formula  symmetry  system  functional  average volume per atom [Å^3/atom]  experiment
alpha-Sn  No. 227  -1% (110) biaxial strain  LDA  33.9  unstrained Sn (Fd-3m): volume = 34.19 Å³/atom (diffraction)
ordered Hg0.25Mg0.75S0.5Se0.5  No. 25  -  HSE06  25.2  -
U4Na3O12  No. 148  -  r2SCAN+U  14.9  -
ErNaF4  No. 141  -  r²SCAN  12.6  -
Rb3PrTb2Se6  C2/m  -  r2SCAN+rVV10  31.1  -
(C4H6O4)(CH4ON2)  C2/c  -  r2SCAN+rVV10  8.4  volume = 8.90 Å³/atom (150 K, diffraction)
In5Se6  C2/m  -  r2SCAN+rVV10  25.1  -
KNiO6I  P312  -  PET-OMAD-S (machine-learned potential)  14.7  -
Y2Co3Al14  P63/mmc  -  r²SCAN  15.5  -
cristobalite-type AlPO4  No. 82  -  PET-MAD-S 1.6 (machine-learned potential)  15.5  AlPO4 (P3121): volume = 12.86 Å³/atom (diffraction)
ZnTi0.875Ge0.125O3  No. 148  configurationally random alloy  r²SCAN  10.2  -
R-Nb2O5  -  -1% strain applied along the [010] axis  r²SCAN  14.0  unstrained Nb2O5 (C2/m): volume = 14.64 Å³/atom (diffraction)
ordered In0.5Al1.5O3  No. 60  -  r²SCAN  10.2  -
Zn2Pt3La  No. 191  -  r²SCAN  18.0  -
Au4Pt2Ca  No. 139  -1.2% strain applied along the [110] axis  r²SCAN  18.5  -
AgDyRaTe3  No. 63  -  r2SCAN+rVV10  33.0  -
Ag2CuSnS4  I-4  -  r²SCAN  22.2  -
MoTaN  No. 129  -  r²SCAN  12.4  volume = 12.34 Å³/atom (diffraction)
MgGeO3 ilmenite  -  -  optB86b-vdW  9.9  volume = 9.67 Å³/atom (diffraction)
Al2LiSc3  No. 123  -  SevenNet-l3i5 (machine-learned potential)  19.9  -
C5FeO5  C2/c  at 3 GPa  HSE06+D3  13.3  C5FeO5 (C2/c) at ambient pressure: volume = 16.01 Å³/atom (diffraction)
PdHo2Ge6  No. 38  -  r²SCAN  19.7  -
BeGd2SrO5  No. 33  -  r²SCAN  12.1  -
MoP  I41md  -  SevenNet-l3i5 (machine-learned potential)  14.4  MoP (P-6m2): volume = 14.35 Å³/atom (diffraction)
WMoB (W content 50%)  No. 141  configurationally random alloy  r²SCAN  10.3  -
In4GeSe4  No. 205  -  r²SCAN  28.4  -
CdCuAgSiTe4  No. 82  -  r2SCAN+rVV10  29.2  -
L12 GaNi3  -  -  HSEsol  10.9  -
Ag2Pt4Pd3  No. 156  -  r²SCAN  15.7  -
InAgAuPd  No. 119  -3.6% (100) biaxial strain  HISS  17.0  -
Zn2Ti6CN  No. 225  -  r²SCAN  14.0  -
C7H6Br2N4Zn  P21/c  -  r2SCAN+rVV10  12.6  -